Simulation summary

Q: What does HSE06 give for orthorhombic Ba2YbCu3O7 (No. 47)?
A: The calculated electronic band gap is 0.0 eV.

Experimentally, Mo3Os (Pm-3n) has a band gap of 0 eV (A15, a metal, no gap).
Q: What does r²SCAN give for A15 Mo3Os (No. 223)?
A: The calculated electronic band gap is 0.0 eV.

Task: estimate the PBEsol+DMFT result for cubic Pd7Ag (No. 225).
Answer: calculated electronic band gap 0.0 eV

Task: estimate the PBEsol result for orthorhombic MnPt4Cd3 (No. 47) (on the lattice of MnPt4Zn3).
Answer: calculated electronic band gap 0.0 eV

Task: estimate the HSE06 result for tetragonal Ba2SH2 (No. 139).
Answer: calculated electronic band gap 3.3 eV

Task: estimate the HISS result for Sc2Hf2Zr (R-3m).
Answer: calculated electronic band gap 0.0 eV

Task: estimate the HSE06 result for orthorhombic Cs2AgI5 (No. 69).
Answer: calculated electronic band gap 1.8 eV

Task: estimate the HSE06 result for rhombohedral KNbO3 (R3m).
Answer: calculated electronic band gap 3.7 eV

Task: estimate the HSE06 result for the monoclinic KAgF5 (100) surface (No. 12) (12.7 Å film).
Answer: calculated electronic band gap 0.0 eV

Task: estimate the B3PW91 result for K2HfTeO6 (Fm-3m) (+1.2% uniaxial strain along [001]).
Answer: calculated electronic band gap 4.4 eV

Task: estimate the HSE06 result for inverse spinel Zn2SnO4 (No. 91).
Answer: calculated electronic band gap 3.3 eV

Q: What does HSE06 give for Y2Hf2O5S2 (I4/mmm)?
A: The calculated electronic band gap is 3.5 eV.

Q: What does HSE06 give for tetragonal MnOsAl (No. 129) (+1% uniaxial strain along [100])?
A: The calculated electronic band gap is 0.0 eV.

Q: What does r²SCAN give for half-Heusler ZrPtPb?
A: The calculated electronic band gap is 0.9 eV.

Measurements on GeO2 (rutile, P42/mnm) find a band gap of 4.68 eV (10 K, optical absorption).
Task: estimate the HSE06 result for tetragonal GeO2 (No. 122).
Answer: calculated electronic band gap 5.8 eV

In the lab, unstrained Li2O (Fm-3m) shows a band gap of 8.0 eV.
Task: estimate the LDA result for orthorhombic Li2O (No. 62) (-3% biaxial strain in the (100) plane).
Answer: calculated electronic band gap 6.3 eV